Simulation summary

crystal	space group	system	theory	result	lab value
Rh₂CuGa	#225	-	DFT (PBEsol)	lowest Γ-point phonon frequency excluding acoustic modes (imaginary reported as negative) 173.9 cm-1; mean coefficient of linear thermal expansion at T = 300 K 9.827 10⁻⁶/K; mean Gruneisen parameter ⟨γ⟩ (300 K) 2.111; isobaric heat capacity at 300 K 97.84 J/(mol K); standard entropy at 298.15 K 129.24 J/(mol K)	-
Cs2PtO2	I4/mmm	-	r2SCAN+rVV10	heat capacity Cv at 50 K 63.0 J/(mol K); heat capacity Cv at 100 K 88.5 J/(mol K); heat capacity Cv at 200 K 104.0 J/(mol K); heat capacity Cv at 298 K 111.5 J/(mol K); heat capacity Cv at 600 K 120.0 J/(mol K); heat capacity Cv at 1000 K 123.0 J/(mol K)	-
Ba₂NiI	#11	-	PBEsol+DMFT	Sommerfeld parameter γ 6.544 mJ/(mol K²)	-
CeCu₂Zn₃	#191	-	DFT (r2SCAN)	formation energy relative to the convex hull 0.0 meV/atom; energy of cohesion 2.99 eV atom⁻¹; DOS(EF) 0.65 per eV per atom; bare linear specific-heat coefficient γb 9.24 mJ/(mol K²); crystallographic density Dx 7.83 g/cc	-
ScBeB2	Cmcm	temperature: 300	self-consistent phonons (a learned potential corrected by r2SCAN, on DFT's structure as the potential relaxed it when warm)	vibrational entropy at 300 K by SCPH in a potential corrected to r2SCAN 42.4 J/(mol K); dynamical stabilization temperature (SCPH, r2SCAN-corrected potential) 0.0 K; σ^A (300 K, SCPH, r2SCAN-corrected MLIP, no zero-point motion) 0.17	-
Zr₂Au₄Zn₃	#12	-	DFT (r2SCAN)	formation energy relative to the convex hull 57 meV/atom; energy of cohesion 3.68 eV atom⁻¹; DOS(EF) 0.41 per eV per atom; bare linear specific-heat coefficient γb 8.73 mJ/(mol K²); crystallographic density Dx 12.27 g/cc; energy of formation including the spin-orbit interaction -0.429 eV atom⁻¹	-
Sr₂MnPt₃Ge₄	#115	-	DFT (r2SCAN)	formation energy relative to the convex hull 13 meV/atom; energy of cohesion 4.71 eV atom⁻¹; DOS(EF) 0.39 per eV per atom; bare linear specific-heat coefficient γb 9.2 mJ/(mol K²); crystallographic density Dx 9.28 g/cc; energy of formation including the spin-orbit interaction -0.759 eV atom⁻¹	-
CaPdO₃	#63	-	first-order quasi-harmonic phonons in HSE06 (with r2SCAN's k-mesh correction)	HSE06 direction-averaged linear CTE at 300 K 8.0 10⁻⁶/K; mean αL (HSE06, 300–1000 K) 9.6 10⁻⁶/K; mode-averaged Gruneisen parameter ⟨γ⟩ from HSE06 at T = 300 K 1.35; isochoric temperature derivative of pressure at 300 K from the HSE06 hybrid functional 3.75 MPa/K; HSE06 bulk modulus (Reuss average) at 300 K 153.4 GPa; constant-pressure heat capacity Cp at 300 K (HSE06) 94.5 J/(mol K)	-
CaRh₆As₄	#187	-	DFT (r2SCAN)	vibrational entropy S_vib at T = 50 K 30 J/(mol K); vibrational entropy S_vib at T = 100 K 114 J/(mol K); vibrational entropy S_vib at T = 200 K 261 J/(mol K); vibrational entropy S_vib at T = 298 K 361 J/(mol K); vibrational entropy S_vib at T = 600 K 547 J/(mol K); vibrational entropy S_vib at T = 1000 K 685 J/(mol K)	-
Zr₂Sb	#12	-	DFT (r2SCAN)	formation energy relative to the convex hull 13 meV/atom; energy of cohesion 5.37 eV atom⁻¹; DOS(EF) 0.52 per eV per atom; bare linear specific-heat coefficient γb 3.72 mJ/(mol K²); crystallographic density Dx 7.43 g/cc; energy of formation including the spin-orbit interaction -0.731 eV atom⁻¹	-
CoNi₂Al₂	-	film, in (001) orientation,, about 7 Å thick (on the ordered crystal's own axes)	PBEsol+DMFT	Sommerfeld parameter γ 11.320 mJ/(mol K²)	-
BaLaAgS₃	#62	-	r2SCAN+rVV10	heat capacity Cv at 50 K 53.4 J/(mol K); heat capacity Cv at 100 K 100.2 J/(mol K); heat capacity Cv at 200 K 132.6 J/(mol K); heat capacity Cv at 298 K 141.6 J/(mol K); heat capacity Cv at 600 K 147.6 J/(mol K); heat capacity Cv at 1000 K 148.8 J/(mol K)	-
Ni7Al12	P-1	-	DFT (r2SCAN)	formation energy relative to the convex hull 54 meV/atom; energy of cohesion 4.52 eV atom⁻¹; DOS(EF) 0.25 per eV per atom; bare linear specific-heat coefficient γb 11.0 mJ/(mol K²); crystallographic density Dx 4.92 g/cc	-
Mg3MnSe4	Pmn21	-	r2SCAN+rVV10	heat capacity Cv at 50 K 60.8 J/(mol K); heat capacity Cv at 100 K 117.6 J/(mol K); heat capacity Cv at 200 K 168.8 J/(mol K); heat capacity Cv at 298 K 184.8 J/(mol K); heat capacity Cv at 600 K 196.0 J/(mol K); heat capacity Cv at 1000 K 198.4 J/(mol K)	-
TaVS4	P2/m	-	r2SCAN+rVV10	formation energy relative to the convex hull 13 meV/atom; energy of cohesion 5.41 eV atom⁻¹; DOS(EF) 0.30 per eV per atom; bare linear specific-heat coefficient γb 4.20 mJ/(mol K²); crystallographic density Dx 5.10 g/cc; energy of formation including the spin-orbit interaction -1.145 eV atom⁻¹	-
Mg₅Ga₂As₆	#55	-	DFT (r2SCAN)	formation energy relative to the convex hull 108 meV/atom; energy of cohesion 2.96 eV atom⁻¹; DOS(EF) 0.018 per eV per atom; bare linear specific-heat coefficient γb 0.5 mJ/(mol K²); crystallographic density Dx 4.43 g/cc	-
La₄MnOSe₆	#186	-	DFT (r2SCAN)	average atomic volume at 300 K 25.06 A^3/atom; crystal density (300 K) 6.08 g/cc; static-lattice bulk modulus 68 GPa; incompressibility at 0 K 67 GPa; incompressibility at 300 K 64 GPa; Cp at 300 K 293 J/(mol K)	volume 24.31 Å³/atom (diffraction)
ZrCo₂Si₂	#139	-	PBEsol+DMFT	Sommerfeld parameter γ 7.530 mJ/(mol K²)	-
Nb₄FeP	#124	-	PBEsol+DMFT at 600 K with a fixed double counting	magnetic-ion contribution to the states at the poorer edge of the DMFT gap (0 if there is no gap or a wide band sets it) 0.00 %; electronic heat capacity coefficient by DMFT 21.78 mJ/(mol K²)	-
La₃Cu₂Zn₂Si₄	#71	-	DFT (r2SCAN)	formation energy relative to the convex hull 11 meV/atom; energy of cohesion 4.41 eV atom⁻¹; DOS(EF) 0.39 per eV per atom; bare linear specific-heat coefficient γb 10.1 mJ/(mol K²); crystallographic density Dx 5.96 g/cc	-
Sr₂NiPd	#160	-	r2SCAN+rVV10	formation energy relative to the convex hull 80 meV/atom; energy of cohesion 3.56 eV atom⁻¹; DOS(EF) 0.40 per eV per atom; bare linear specific-heat coefficient γb 3.76 mJ/(mol K²); crystallographic density Dx 4.62 g/cc	-
Fe₄CoNiB₄	#12	-	PBEsol+DMFT	Sommerfeld parameter γ 184.3 mJ/(mol K²)	-
Hf2RuIn	P4/mmm	-	DFT (r2SCAN)	formation energy relative to the convex hull 101 meV/atom; energy of cohesion 5.81 eV atom⁻¹; DOS(EF) 0.66 per eV per atom; bare linear specific-heat coefficient γb 6.24 mJ/(mol K²); crystallographic density Dx 12.22 g/cc; energy of formation including the spin-orbit interaction -0.466 eV atom⁻¹	-
La₇Rh₂Ge₂	#44	-	DFT (r2SCAN)	formation energy relative to the convex hull 83 meV/atom; energy of cohesion 4.88 eV atom⁻¹; DOS(EF) 0.79 per eV per atom; bare linear specific-heat coefficient γb 20.5 mJ/(mol K²); crystallographic density Dx 6.92 g/cc	-